Calculated properties

Calculations on layered LiCrO2 in R-3m with r2SCAN+U yield a pressure derivative of the band gap of 6.3 meV/GPa, a calculated dE_g/d ln V of -0.86 eV, a calculated derivative of the smallest direct gap with respect to ln V of -1.09 eV, a d ln M/d ln V of 0.17 and a bulk modulus of 136 GPa. In the lab, it shows a bulk modulus of 161 GPa (powder, 300 K, synchrotron X-ray diffraction in a diamond anvil cell with neon).
Calculations on Ca2InAlO5 in Cmc21 with r2SCAN yield a pressure derivative of the band gap of 69.2 meV/GPa, a calculated dE_g/d ln V of -5.91 eV, a calculated derivative of the smallest direct gap with respect to ln V of -6.55 eV and a bulk modulus of 85.5 GPa.
Calculations on Rb₂SnIBr₅ in I4mm, no. 107 with r2SCAN+rVV10 yield a pressure derivative of the band gap of -158 meV/GPa, a calculated dE_g/d ln V of 2.52 eV, a calculated derivative of the smallest direct gap with respect to ln V of 2.52 eV and a bulk modulus of 15.9 GPa.
Calculations on ZnC₂O₄·4H₂O in P3₁21, no. 152 with r2SCAN+rVV10 yield a pressure derivative of the band gap of -44.7 meV/GPa, a calculated dE_g/d ln V of 0.90 eV, a calculated derivative of the smallest direct gap with respect to ln V of 1.04 eV and a bulk modulus of 20.0 GPa.